{"formula": "MgNi₂Ga", "sg": "No. 123", "xc": "r²SCAN", "volume [Å³ per atom]": 12.8}
{"formula": "HfS2", "sg": "I4/m", "xc": "HSE06", "calculated smallest direct gap [eV]": 2.183}
{"formula": "C₁₆H₈BrClF₃NO", "sg": "No. 2", "xc": "r²SCAN+rVV10 shifted to the HSE06 gap", "calculated onset above band gap [eV]": 0.07, "onset of direct absorption at 10 per μm [eV]": 3.19, "direct absorption at 589 nm [per μm]": 0.00, "efficiency of an ideal solar cell 0.5 μm thick by direct absorption [%]": 2.5}
{"formula": "V₂Re₇", "sg": "No. 164", "case": "biaxially strained by -2.4% in the (0001) plane", "xc": "r²SCAN", "density of states within about 0.2 eV of the Fermi level [states/eV per atom]": 0.706, "energy relative to the unstrained cell [meV/atom]": 32.92, "mean in-plane stress, positive in tension [GPa]": -15.77}
{"formula": "CeAl₂Ge₂", "sg": "No. 164", "xc": "r²SCAN", "net moment [μB per atom]": 0.00}
{"formula": "Y₂Al₃", "sg": "No. 43", "xc": "r²SCAN", "resistivity times mean free path along worst axis [×10⁻¹⁶ Ω m²]": 37.1, "spin polarisation of current [%]": 10}
{"formula": "PbTi(PO₄)₂", "sg": "No. 15", "case": "valence-band holes", "xc": "HSE06 + spin-orbit coupling", "highest power factor over relaxation time (300 K) [×10¹⁰ W/(m K² s)]": 13, "highest power factor over relaxation time (600 K) [×10¹⁰ W/(m K² s)]": 17, "highest power factor over relaxation time (900 K) [×10¹⁰ W/(m K² s)]": 18}
{"formula": "Cs₂PdI₂Cl₄", "sg": "No. 139", "xc": "r²SCAN", "band edge's slope at 300 K (valence edge at a fixed lattice) [meV/K]": 0.41, "band edge's zero point shift (valence edge at a fixed lattice) [meV]": 53, "band edge's shift at 300 K (valence edge at a fixed lattice) [meV]": 157}
{"formula": "ScNb₃O₆", "sg": "No. 155", "xc": "HSE06, of the electrons alone, at long wavelengths", "birefringence": 1.157, "refractive index": 2.936}
{"formula": "Au5Zn", "sg": "P-62m", "xc": "TM", "volume [Å³ per atom]": 16.6}
{"formula": "VCo₆Ga₅", "sg": "No. 65", "xc": "r²SCAN", "field gradient Vzz (V) [×10²¹ V/m²]": 0.67, "field gradient's asymmetry (V)": 0.40, "quadrupole coupling size (V) [MHz]": 0.848, "highest NQR line (V) [MHz]": 0.179}
{"formula": "NbF₄", "sg": "No. 139", "xc": "r²SCAN+rVV10", "bulk modulus [GPa]": 59}
{"formula": "Cd₂HgSSe₂", "sg": "No. 36", "xc": "GGA-PBEsol", "energy of formation [eV per atom]": -0.45}
{"formula": "La₂Pd₄GaP₃", "sg": "No. 115", "xc": "r²SCAN", "mean Bader charge (La) [e]": 1.63, "mean Bader charge (Pd) [e]": -0.45, "mean Bader charge (Ga) [e]": 0.32, "mean Bader charge (P) [e]": -0.59}
{"formula": "Fr₃Cu₂AgSb₂", "sg": "No. 12", "xc": "GGA-PBEsol", "energy of formation [eV per atom]": -0.16}
{"formula": "MoSi₂/Si(110) metal-semiconductor junction, with Er segregation", "xc": "r²SCAN", "interface energy [J/m²]": 1.21}
{"formula": "tetragonal TeO₂(100) covered by cubic ZnSe(111)A", "xc": "r²SCAN+rVV10 with HSE06 band edges", "valence offset (film less substrate) [eV]": 1.87, "conduction offset (film less substrate) [eV]": 0.0908}
{"formula": "Cd₄BeS₅", "sg": "No. 82", "case": "at a temperature of 300 K", "xc": "r²SCAN", "lattice thermal conductivity within one 100 nm grain (a) [W/(m K)]": 2.4, "lattice thermal conductivity within one 100 nm grain (b) [W/(m K)]": 2.4, "lattice thermal conductivity within one 100 nm grain (c) [W/(m K)]": 2.2}
{"formula": "Na₂ReBr₆", "sg": "No. 162", "xc": "r²SCAN+rVV10", "volume [Å³ per atom]": 29.6}
{"formula": "CuAu3Ga2Al2Te8", "sg": "P2", "xc": "r²SCAN's bands fitted to HSE06's (with spin-orbit coupling)", "band gap of the bands used, in HSE06 with spin-orbit coupling [eV]": 1.63}
{"formula": "rhombohedral RbNdS₂(10-14)/cubic PbTe(110)", "xc": "r²SCAN+rVV10", "work of separation [J/m²]": 0.412, "shortest distance across [Å]": 2.89, "interface dipole [eV]": -0.912}
{"formula": "CaGe₂O₅", "sg": "No. 55", "xc": "HSE06", "volume [Å³ per atom]": 10.9, "experimental value": "CaGe2O5 (P1): volume 11.28 Å³/atom (diffraction)"}
{"formula": "La3Al9Ge2", "sg": "Immm", "xc": "r²SCAN", "interband ε2 (0.5 eV)": 109, "interband ε2 (0.75 eV)": 78, "interband ε2 (1 eV)": 59, "interband ε2 (1.25 eV)": 45, "interband ε2 (1.5 eV)": 35, "interband ε2 (2 eV)": 26}
{"formula": "Ca5In2Sb6", "sg": "Pbam", "case": "at 600 K", "xc": "r²SCAN+rVV10", "lattice thermal conductivity within one 100 nm grain (a) [W/(m K)]": 0.53, "lattice thermal conductivity within one 100 nm grain (b) [W/(m K)]": 0.58, "lattice thermal conductivity within one 100 nm grain (c) [W/(m K)]": 0.89}